r²SCAN gives the (100) face of Nb2CN (space group #44) (thickness t = 6.0 Å) a mean distance to the closest neighbouring atom of 2.107 Å, a slab thickness between the outermost nuclei of 4.262 Å and a minimum interatomic distance of 2.016 Å.
r²SCAN gives Pd2Ag3Au6 (space group #12) a Fermi-level density of states of 0.31 per eV per atom.
r2SCAN+rVV10 predicts that the (001) face of stannous sulfate (SnSO4) (space group #62) (O-terminated, with O and S beneath) has a surface energy σ of 0.40 J/m2.
PET-MAD-S 1.6 (machine-learned potential) predicts that Sr4SnSe5 (space group #166) has a lowest zone-centre optic mode frequency (negative when imaginary) of 27.99 cm^-1.
r2SCAN and r2SCAN+rVV10 predicts that erniggliite (Tl2SnAs2S6) has a high-frequency dielectric constant ε∞ of 7.73, an ionic contribution to the dielectric constant of 9.27, a refractive index (RI) of 2.78, a n_max − n_min of 0.268, a reflectance R (hν < Eg) of 0.222 and an αe of 45.7 Å³ per formula unit.
r²SCAN gives Sr2AuGeSi2 (space group #69) an imaginary part of the interband dielectric function at 3 eV of 12 and an imaginary part of the interband dielectric function at 5 eV of 6.8.
HSE06 predicts that Se vacancy in příbramite (CuSbSe2) (space group Pnma) (site 4c at 0.12 0.25 0.32) (remark: further charges may be stable) has a transition level (2+/0) above Ev of 0.48 eV and a transition level (2+/0) below Ec of 0.73 eV.
r2SCAN+U shifted to the HSE06 gap predicts that BaSrCoWO6 (space group #160) has a direct optical absorption onset E_onset at 10 μm⁻¹ of 4.04 eV, a direct-transition absorption coefficient α(589 nm) of 0.00 per μm and an ideal solar cell efficiency for a 0.5 μm thick absorber with direct absorption only of 0.9 %.
MEAM (force field) predicts that 9R copper has an atomic volume of 11.8 Å^3/atom. Experimentally, Cu (Fm-3m) has a volume of 11.58 Å³/atom (diffraction).
r2SCAN+rVV10 with HSE06 band edges gives Te on Hg's site in HgTe (space group P3221) (in the growth that favours it most) (remark: further charges may be stable) a defect formation energy E^f for a mid-gap Fermi level of 0.72 eV.
HSEsol predicts that RuO2 (space group P42/mnm) (remark: in its own antiferromagnetic order) has a net spin moment of 0.00 Bohr magnetons per atom.
HSE06, as a correction to r2SCAN+rVV10 predicts that the (100) face of sulvanite-type copper vanadium telluride (space group #215) has an E_vac − E_VBM (HSE06) of 4.61 eV and an electron affinity χ of the lowest-energy surface calculated with HSE06 of 3.51 eV.
r2SCAN+rVV10 gives C12H8CuIN2 (space group #2) a density-of-states mass of conduction electrons of 4.6 m_e, a conduction band effective density of states Nc at 300 K of 2.5e+20 cm⁻³, a CB1–CB2 separation of 0.11 eV, a m*_DOS,h of 18 m_e, an effective density of states at the valence band edge at 300 K of 1.9e+21 cm⁻³ and an energy separation ΔE to the next valence band of 0.11 eV.
r2SCAN+rVV10 gives two-layer Zr5P2S4 an interfacial normal stiffness of 57.5 GPa/nm, an interfacial shear stiffness of 16.3 GPa/nm and an interlayer gap d_gap (nucleus to nucleus) of 2.93 Å.
r²SCAN predicts that TiRuSi (space group #62) (+1% axial strain in the [010] direction) has a maximum distance from Ru to its first-shell neighbors of 2.409 Å and an average Poisson strain of -0.340 %.
r²SCAN gives SrCuIn (space group #12) a shear modulus of elasticity of 15.9 GPa, a Young's modulus (Y) of 41.6 GPa, a Poisson's coefficient ν of 0.31, a mass per unit volume of 5.66 g/cm^3, a bulk modulus (K) of 35.7 GPa and an elastic anisotropy (universal index) of 3.2.